{"formula": "scheelite-type barium molybdate", "observed": "bulk modulus = 56 GPa (scheelite, high-pressure synchrotron powder X-ray diffraction)", "xc": "optB88-vdW", "incompressibility [GPa]": 64}
{"formula": "rock salt hafnium carbide", "sg": "Fm-3m, #225", "case": "(100) slab", "xc": "PET-MAD, on structures that it relaxed and DFT didn't", "remark": "on (100), with the saddle 0.35 eV below the gas", "activation energy for dissociative chemisorption of H2O(g) (ML potential energies and geometries) [eV]": 0.00}
{"formula": "SrRuIr2Ga4", "sg": "R-3m", "case": "Ca substituting for Sr, 1 in 4", "xc": "SevenNet-0 (machine-learned potential)", "substitution energy [eV]": -0.11}
{"formula": "Li2CuAl", "sg": "F-43m", "xc": "r²SCAN", "E_form [eV per atom]": -0.17}
{"formula": "K2NaGaAs2", "sg": "Ibam", "case": "electrons", "xc": "HSE06 + spin-orbit coupling", "largest ratio of power factor to scattering time at room temperature with a thermopower of at least 100 μV/K in magnitude [×10¹⁰ W/(m K² s)]": 1.6}
{"formula": "Ca2 Cs1 Li1 O10 Re2", "sg": "P4/nmm, #129", "xc": "r²SCAN", "calculated density [g/cm3]": 4.62, "formation energy ΔE_cp relative to the most competing phases [meV/atom]": 40, "energy of cohesion [eV per atom]": 5.46}
{"formula": "Nb1 O4 Rh1", "sg": "I41md, #109", "xc": "r²SCAN", "lowest optical-branch frequency at the BZ center (negative for an imaginary mode) [1/cm]": 116.4, "orientation-averaged phonon thermal conductivity at room temperature [W/m-K]": 11.62, "κ_lat ⊥ c at room temperature [W/m-K]": 11.92, "phonon thermal conductivity along the c-axis at room temperature [W/m-K]": 11.03, "direction-averaged lattice contribution to the thermal conductivity at room temperature with every element isotopically pure [W/m-K]": 11.63}
{"formula": "Al1 Ga2 O6 V1", "sg": "C2/c, #15", "xc": "r²SCAN", "molecular-field ordering temperature [K]": 311, "Curie–Weiss temperature [K]": -320, "total magnon bandwidth W_mag [meV]": 83, "maximum magnon velocity v_max [km s⁻¹]": 32, "lowest spin-wave speed c_min [km s⁻¹]": 6.9}
{"formula": "Ni2Si(101) on top of InN(10-10)", "xc": "r2SCAN+rVV10 with HSE06 band edges", "remark": "this method failed a lab check: a barrier's change between two metals on one substrate", "electron injection barrier [eV]": -0.69, "hole injection barrier [eV]": 1.37}
{"formula": "LaAg3Se3", "sg": "R-3", "xc": "r2SCAN+rVV10", "Ag RMS displacement per axis at 0 K [Å]": 0.051, "La RMS displacement per axis at 0 K [Å]": 0.038, "Se RMS displacement per axis at 0 K [Å]": 0.045}
{"formula": "Li8 Nb2 O9", "sg": "P-1, #2", "case": "H interstitial (H(i))", "xc": "HSE06", "(+1/-1) transition level above the valence band [eV]": 3.52, "(+1/-1) transition level below the conduction band [eV]": 1.42}
{"formula": "cubic rubidium cadmium fluoride", "sg": "Pm-3m, #221", "case": "In-on-Cd substitution (In(Cd)), 1 in 7", "xc": "HSE06", "remark": "doubtful: it includes the strain energy of another functional's geometry", "substitution energy [eV]": 0.83}